Simulation summary

## BaTl$_{2}$MoWO$_{8}$ (space group R3m)
DFT-PBEsol results
calculated energy gap: 3.57 eV

## KAs$_{4}$N$_{3}$O$_{6}$ (space group P6/mmm)
SOGGA results
calculated energy gap: 2.81 eV

## Ba$_{12}$FeSi$_{3}$S$_{20}$ (space group Pm)
DFT-HSE06 results
calculated energy gap: 0.99 eV

## W$_{7}$Cu (space group C2/m), on the lattice of W7Ag
DFT-r2SCAN results
calculated energy gap: 0.00 eV

## SiS (space group Cmc2$_{1}$)
rVV10 results
remark: doubtful: the gap is so narrow that the bands may be crossed or inverted
calculated energy gap: 0.11 eV

## RaRhF$_{5}$ (space group Immm)
DFT-HSE06 results
calculated energy gap: 2.29 eV

## Mg$_{5}$Zn$_{12}$Al$_{2}$ (space group C2/m)
DFT-r2SCAN results
calculated energy gap: 0.00 eV

## AgMnSe$_{2}$ (space group P-3m1), (10-10) face, 13.0 Å film
DFT-HSE06 results
calculated energy gap: 0.00 eV

## Y3GaS6 (space group Cmc21)
G0W0 with spin-orbit coupling results
calculated energy gap: 3.54 eV
experimental value: band gap = 2.88 eV (powder, optical absorption edge)

## Bi$_{3}$TaO$_{7}$ (space group Cmcm)
r2SCANh results
calculated energy gap: 3.11 eV

## Sc$_{4}$RhPd$_{2}$Ag (space group R-3m), (10-10) face, 6.7 Å film
HISS results
calculated energy gap: 0.00 eV

## Co2NiAl (space group Fm-3m), +1.6% uniaxial strain along [111], other dimensions held
PBEsol+DMFT results
calculated energy gap: 0.00 eV